MoY on amorphous SiO2 / DFT-r2SCAN (remark: a learned potential made the glass) / effective workfunction Φ_eff 3.173 eV / separated-electrode WF 2.835 eV / unrelaxed interfacial separation energy per unit area 2.883 J m-2
silver zinc indium selenide (AgZnInSe3) (Cm), electrons as charge carriers / r2SCAN+SOC (remark: The undoped crystal's own electrons and holes change the coefficient by 10 μV/K or more up to 10¹⁸ per cm³ at 600 K and up to 10¹⁸ at 900 K, and the second set's often at heavier doping and lower temperature too. Those values hang on the gap, and on giving electrons and holes the same relaxation time. r2SCAN usually makes a gap too narrow. HSE06 gives these bands a gap of 0.93 eV) / peak relaxation-time-normalized power factor at room temperature 1.1 ×10¹⁰ W/(m K² s) / peak relaxation-time-normalized power factor at 600 K 3.0 ×10¹⁰ W/(m K² s) / peak relaxation-time-normalized power factor at 900 K 5.5 ×10¹⁰ W/(m K² s)
Ba2AuSn intermetallic (P4/mmm) / DFT-r2SCAN / Fermi-level density of states g(EF) in the presence of SOC 0.60 per eV per atom
SrFeIrO6 (P312) / r2SCAN+U / m*_DOS (electrons) 11 m0 / effective density of states in the conduction band at room temperature 9.4e+20 cm^-3 / energy difference from the first conduction band to the next with the same spin 0.03 eV / hole mass 24 m0 / valence-band density-of-states effective mass 16 m0 / valence band effective density of states Nv at room temperature 1.5e+21 cm^-3
V5Sb4 (I4/m) / DFT-r2SCAN / Curie temperature TC 1040 K / magnetic ordering temperature in the mean-field approximation 1710 K / paramagnetic Curie–Weiss temperature -782 K / magnon band width 754 meV
Ca2Au2Al3 intermetallic (C2/m) / DFT-r2SCAN / modulus of rigidity (G) 36.7 GPa / elastic modulus (E) 93.2 GPa / Poisson's ratio 0.27 / crystallographic density Dx 6.29 g/cm3 / bulk modulus 61.6 GPa / universal anisotropy 1.0
geikielite (magnesium titanium trioxide) (R-3) / DFT-r2SCAN / pressure derivative of the highest mode frequency 3.8 cm-1/GPa / Gruneisen parameter of the highest phonon mode 0.94 / lowest mode Grüneisen constant from 50 cm-1 upwards 0.78 / K 177 GPa; vs lab value: bulk modulus = 161 GPa (single crystal, high-pressure single-crystal X-ray diffraction)
strontium hafnium oxide (Sr6HfO8) (Fm-3m), electrons as charge carriers / HSE06+SOC / peak relaxation-time-normalized power factor at room temperature 7.6 ×10¹⁰ W/(m K² s) / peak relaxation-time-normalized power factor at 600 K 26 ×10¹⁰ W/(m K² s) / peak relaxation-time-normalized power factor at 900 K 49 ×10¹⁰ W/(m K² s)
calcium nickel plutonium nitride (CaNiPu2N4) (Cmcm) / DFT-r2SCAN / Ni local moment -0.97 μ_B / Pu local moment 3.42 μ_B
Mg5ZrPd6 intermetallic (Immm), (100) face, Mg5ZrPd6 termination above Mg5ZrPd6 / DFT-r2SCAN / half the trace of the surface stress tensor (tensile positive) 1.3 N/m
zinkosite (zinc(II) sulfate), interstitial O (O_i) / DFT-HSE06 (remark: By its imaginary polar vibration the perfect crystal would distort at 0 K, and these numbers are for the undistorted form) / (2+/+) level relative to the valence band maximum 1.11 eV / (2+/+) level's depth below the conduction band minimum 5.12 eV / (+/0) level relative to the valence band maximum 1.18 eV / (+/0) level's depth below the conduction band minimum 5.05 eV / (0/2-) level relative to the valence band maximum 3.49 eV / (0/2-) level's depth below the conduction band minimum 2.74 eV
magnesium zirconium oxide (Mg2ZrO4) (C2/m), (100) face / DFT-r2SCAN / E_vac − E_VBM 6.57 eV